NaAgUSe₃ in Cmcm was studied in HSE06, where its calculated Eg (direct) equals 2.19 eV.

CaYCuSe3 in Cmcm was studied in HSE06, where its calculated Eg (direct) equals 2.13 eV and its calculated band gap with SOC equals 1.78 eV.

Ag₂Sc₂HfS₆ in P-31m was studied in HSE06, where its calculated Eg (direct) equals 2.29 eV, its calculated band gap with SOC equals 1.82 eV and its calculated minimum direct band gap with spin-orbit coupling equals 2.29 eV.

Within r2SCAN+rVV10, Pb₅MnS₆ in C2/m is found to have a calculated Eg (direct) of 1.23 eV and a calculated band gap with SOC of 0.70 eV.

Within HSE06, VS₂I₂ in P-1 is found to have a calculated Eg (direct) of 2.16 eV and a calculated band gap with SOC of 2.05 eV.

Within r2SCAN, Ba3Si2As4 in C2/c is found to have a calculated Eg (direct) of 1.15 eV.

Within HSE06, SnSiO₄ in I-4 is found to have a calculated Eg (direct) of 5.43 eV.

PbInIO6 in P312 was studied in HSE06, where its calculated Eg (direct) equals 3.42 eV, its calculated band gap with SOC equals 2.93 eV and its calculated minimum direct band gap with spin-orbit coupling equals 3.10 eV.

Within HSE06, AsTeS2 in P1 is found to have a calculated Eg (direct) of 1.58 eV, a calculated band gap with SOC of 1.49 eV and a calculated minimum direct band gap with spin-orbit coupling of 1.59 eV.

Within HSE06, Si₂BAs in I-42d is found to have a calculated Eg (direct) of 0.63 eV, a calculated band gap with SOC of 0.58 eV and a calculated minimum direct band gap with spin-orbit coupling of 0.58 eV.

EuHgSnS₄ in Ama2 was studied in r2SCAN+rVV10, where its calculated Eg (direct) equals 0.19 eV and its calculated band gap with SOC equals 0.07 eV. In the lab, it shows a band gap of 2.14 eV (UV-vis-NIR diffuse reflectance).

Within GW (G0W0 from r2SCAN), cubic CaSiO3 perovskite in Pm-3m is found to have a calculated Eg (direct) of 8.27 eV, a Z(VBM) of 0.81 and a quasiparticle weight at the conduction band minimum of 0.85.

Sr₂LaNbO₆ in P2₁/c was studied in HSE06, where its calculated Eg (direct) equals 4.93 eV and its calculated band gap with SOC equals 4.74 eV.

Ag₃Hg₂In₃Te₈ in P-4 was studied in r2SCANh, where its calculated Eg (direct) equals 0.73 eV, its mass density equals 6.34 g/cm3 and its decomposition energy (negative if stable) equals 2 meV atom⁻¹.

KFe(HPO₃)₂ in P6₃mc was studied in HSE06, where its calculated Eg (direct) equals 3.75 eV.

Within HSE06, CuSnIrS₄ in Imma is found to have a calculated Eg (direct) of 1.54 eV, a calculated band gap with SOC of 1.55 eV and a calculated minimum direct band gap with spin-orbit coupling of 1.55 eV.

Ta2VO6 in P42/mnm was studied in r2SCAN+U, where its calculated Eg (direct) equals 0.87 eV and its calculated band gap with SOC equals 0.85 eV.

Na₂ZnGe₂S₆ in Cc was studied in RPBE (remark: it relaxed far from the starting structure), where its calculated Eg (direct) equals 2.22 eV. Experiment gives it a band gap of 3.25 eV.

SrHfN₂ in I-42d was studied in r2SCAN, where its calculated Eg (direct) equals 2.78 eV and its calculated band gap with SOC equals 2.65 eV.

Within HSE06, double perovskite LiLa₂MoO₆ is found to have a calculated Eg (direct) of 1.71 eV.

NiAuF₆ in C2/c was studied in r2SCAN+U, where its calculated Eg (direct) equals 0.89 eV and its calculated band gap with SOC equals 0.83 eV.

C₁₄H₁₂BrClOS in P1 was studied in HSE06, where its calculated Eg (direct) equals 4.52 eV and its calculated band gap with SOC equals 4.47 eV.

Within r2SCAN+rVV10, Cs₆MnTe₄ in P6₃mc is found to have a calculated Eg (direct) of 1.60 eV and a calculated band gap with SOC of 1.53 eV.

Within HSE06, BiMgTi(PO₄)₃ in R3c is found to have a calculated Eg (direct) of 3.08 eV, a calculated band gap with SOC of 3.06 eV and a calculated minimum direct band gap with spin-orbit coupling of 3.06 eV.